First-principles data

When orthorhombic GeTc₂O₆ (Pbcn, orthorhombic) is calculated with HSE06, the cell volume per atom is 10.2 Å3/atom. We ran r²SCAN on rhombohedral CrV₂TiC₄ (R3m, rhombohedral) (-0.75% biaxial strain in the (0001) plane) and found that its cell volume per atom is 9.0 Å3/atom. When hexagonal GaTi₄Ge (P6̄, hexagonal) is calculated with revTPSS, the cell volume per atom is 16.1 Å3/atom. Experiment gives PbSe (Fm-3m) a volume of 28.71 Å³/atom (diffraction). We ran r2SCAN+SOC on rocksalt PbSe (Fm3̄m, cubic) and found that its cell volume per atom is 29.3 Å3/atom. When tetragonal TlNa₂PTe₄ (I4̄2m, tetragonal) is calculated with HSE06, the cell volume per atom is 35.3 Å3/atom. We ran r²SCAN on tetragonal PdCo₃La₂As₄ (P4̄m2, tetragonal) and found that its cell volume per atom is 17.5 Å3/atom. When hexagonal Ga₃Ir₂Sc₃ (P6̄2m, hexagonal) is calculated with r²SCAN, the cell volume per atom is 17.8 Å3/atom. When cubic MnSTe (F4̄3m, cubic) is calculated with AM05, the cell volume per atom is 18.4 Å3/atom.